DFT results

[r2SCAN+rVV10] TlErSe2 (R-3m): atomic volume = 27.9 Å³/atom
[r2SCAN] Zr3Co4Ge4 (Immm, #71), (001) biaxial strain, ε = -1.6%: atomic volume = 14.4 Å³/atom
[PET-OMat-S (machine-learned potential)] IrCo4Ni (C2): atomic volume = 11.6 Å³/atom
[GFN1-xTB (tight binding)] r-BN, under an applied pressure of 4.5 GPa: atomic volume = 7.9 Å³/atom; vs measured: BN (F-43m) at ambient pressure: volume = 5.91 Å³/atom (diffraction)
[r2SCAN] Dy2O3 (Pnma, #62): atomic volume = 12.7 Å³/atom; vs measured: Dy2O3 (Ia-3): volume = 15.01 Å³/atom (diffraction)
[r2SCAN] Zn3As2O6 (Pbam): atomic volume = 15.7 Å³/atom; vs measured: volume = 15.58 Å³/atom (diffraction)
[MACE-MPA-0 (machine-learned potential)] RbKNaReO4 (I-4, #82): atomic volume = 18.7 Å³/atom
[r2SCAN] Cs2ZnO2 (P21/c): atomic volume = 23.8 Å³/atom
[r2SCAN] Pd4Pt4Si3Ge (I4mm): atomic volume = 15.3 Å³/atom
[PBEsol] Pd5AuBi4 (Immm), at 6 GPa: atomic volume = 19.7 Å³/atom
[PBEsol] Sr2CaCo3Si6 (C2/m, #12): atomic volume = 17.7 Å³/atom
[HISS+SOC] MgPt2In (I4/mmm, #139): atomic volume = 16.2 Å³/atom